Values from experiment

[measured] RbSrCO3F (P-6m2, 7 atoms per cell, 293 K, diffraction): cell volume = 116.5 Å³
[measured] Cr2WO6 (trirutile, P42/mnm, 18 atoms per cell, powder): cell volume = 186.2 Å³
[measured] C17H10F2O (P-1, 60 atoms per cell, 93 K, diffraction): cell volume = 605.3 Å³
[measured] CuMnSb (cubic half-Heusler, F-43m, Z = 4): cell volume = 225.6 Å³
[measured] AuBr (I41/amd, 16 atoms per cell, diffraction): cell volume = 445.6 Å³
[measured] H6C6S4O (Cc, 68 atoms per cell, 293 K, diffraction): cell volume = 911 Å³
[measured] Be (hcp, P63/mmc, 2 atoms per cell, 291 K): cell volume = 16.21 Å³
[measured] LiFe6Ge4 (rhombohedral, R-3m, 33 atoms per cell, hexagonal axes): cell volume = 433.3 Å³
[measured] Y4CdNi (F-43m, Z = 16, Guinier powder X-ray diffraction): cell volume = 2493 Å³
[measured] YCo (Cmcm, 8 atoms per cell, single-crystal and powder diffraction): cell volume = 166.1 Å³
[measured] H16PbC6Br4N2 (P21/c, 58 atoms per cell, 173 K, diffraction): cell volume = 774.5 Å³
[measured] Fe (α, bcc, Im-3m, 2 atoms per cell): cell volume = 23.57 Å³
[measured] SrSiPt (P213, Z = 4, single crystal, 293 K, single-crystal X-ray diffraction): cell volume = 274.4 Å³
[measured] Dy6FeTe2 (P-62m, 9 atoms per cell, diffraction): cell volume = 235.6 Å³
[measured] MnTe (NiAs type, P63/mmc, 4 atoms per cell): cell volume = 99.41 Å³
[measured] CdIn2Se4 (P-42m, 7 atoms per cell, 300 K, powder X-ray diffraction): cell volume = 196.6 Å³
[measured] H5C2S2N3O4 (P212121, 64 atoms per cell, 120 K, diffraction): cell volume = 694.5 Å³
[measured] C11H7NO2 (P-1, 42 atoms per cell, 123 K, diffraction): cell volume = 427.5 Å³
[measured] SiBi12O20 (I23, 66 atoms per cell, diffraction): cell volume = 1032 Å³
[measured] Sr(NO3)2 (Pa-3, 36 atoms per cell, 293 K, diffraction): cell volume = 471.1 Å³
[measured] NiO (face-centred cubic, Fm-3m, 8 atoms per cell): cell volume = 72.43 Å³
[measured] HoInAg2 (Fm-3m, 16 atoms per cell, diffraction): cell volume = 327.5 Å³
[measured] NaAlH4 (I41/a, Z = 4, diffraction): cell volume = 286 Å³
[measured] LuPb3 (Pm-3m, 4 atoms per cell, powder, diffraction): cell volume = 109.6 Å³